Computed values

Formula  Space group  Case  Theory  Remark  Result  experiment
orthorhombic iron ditelluride  -  (001) surface, t$_{film}$ = 7.7 Å  GGA-PBE  doubtful  theoretical band gap 0.00 eV  bulk FeTe2 (Pnnm): band gap 0.92 eV (thermal gap)
CuInSe2, doped with 10^18 cm⁻³ Mg, grown at 950 °C with anion share 0.8 and copper share 1  -  -  VASP (PBEsol with hybrid band edges)  -  log10 of the free hole concentration p in cm⁻³ 18.14; log₁₀ of the charge carried by compensating defects in e per cm³ 19.86  -
tetragonal Ba$_2$VO$_4$  I4/mmm, #139  u: 7.0, double counting: following, kelvin: 600  PBEsol+DMFT at 600 K with U = 7 eV, paramagnetic  -  theoretical paramagnetic-phase band gap from dynamical mean-field theory 0.4 eV; largest long-lived local moment along one axis in paramagnetic DMFT 1.0 Bohr magnetons; maximum instantaneous local moment along a single axis (DMFT) 1.55 Bohr magnetons  -
B1 sodium fluoride  -  -  LDA  -  average volume per atom 11.6 Å³ per atom  volume 12.44 Å³/atom (303 K, diffraction)
tetragonal SrIn$_2$Sn  P4/mmm, #123  -  r²SCAN  -  density 6.41 g/cm^3; ΔE vs. competing phases 91 meV atom⁻¹; crystal binding energy relative to isolated atoms 2.86 eV per atom; density of states at the Fermi energy 0.52 per eV per atom  -
orthorhombic RbCdScTe$_3$  Cmcm, #63  temperature: 300  PET-OMAD, anharmonic (SCPH), on a structure that the potential relaxed and DFT didn't  -  static frequency of the softest supercell mode at room temperature from SCPH with an MLIP 14 cm-1; static ω of the softest cell-doubling phonon (T = 300 K, SCPH, ML potential) 14 cm-1; static SCPH frequency of the lowest zone-center optical mode (when polar) at room temperature using an MLIP 34 cm-1; σ^A (300 K, SCPH, MLIP, incl. zero-point motion) 0.29; MLIP-based SCPH lattice vibrational free energy at room temperature -67.8 meV atom⁻¹; onset temperature of phonon stability (SCPH, ML potential) 0.0 K  -
tetragonal LiPt$_2$Zn  P4/mmm, #123  -  r²SCAN  -  phonon-limited resistivity at room temperature along the most conductive direction (r2SCAN) 4.02 micro-ohm cm; r2SCAN electrical resistivity anisotropy ratio (max/min) 1.01; phonon-limited electrical resistivity at 77 K from the Ziman formula 0.78 micro-ohm cm; r2SCAN phonon-limited TCR at room temperature 0.359 % per K; r2SCAN Drude scattering time τ at room temperature 25.2 fs; intraband plasma energy at the r2SCAN level 6.91 eV  -
orthorhombic WGeSi  Fdd2, #43  -  revPBE  -  theoretical band gap 0.00 eV  -
trigonal Ga$_3$B$_3$As$_5$N  P31m, #157  -  GGA-PBEsol  doubtful  total (electronic + ionic) dielectric constant 13.0  -
CNBr3  Pnma  -  HSE06+D3  -  average volume per atom 27.4 Å³ per atom  -
orthorhombic MoO$_2$(OH)$_2$  Cmc2$_1$, #36  -  r²SCAN+D4  -  average volume per atom 10.3 Å³ per atom  -
trigonal ordered GaTe$_{0.25}$Se$_{0.75}$  P$\bar{3}$m1, #164  +6.75% shear, axes [11$\bar{2}$0] and [0001]  r²SCAN+D3(BJ)  -  theoretical band gap 1.05 eV  -
zinc-blende aluminum phosphide  F$\bar{4}$3m, #216  -  GW (G₀W₀@PBEsol)  -  theoretical minimum direct band gap 4.107 eV  smallest direct gap 3.62 eV (zincblende, 300 K, excitonic gap, photoluminescence)
monoclinic CH$_3$SI  P2$_1$, #4  -  rev-vdW-DF2  -  density 2.84 g/cm^3  -
LiAuI3Br  Pc  -  r²SCAN+rVV10  -  average volume per atom 31.5 Å³ per atom  -
Ti2MoGe2  P4/mbm  -  r²SCAN  -  density 7.19 g/cm^3; ΔE vs. competing phases -19 meV atom⁻¹; crystal binding energy relative to isolated atoms 5.14 eV per atom; density of states at the Fermi energy 0.30 per eV per atom  -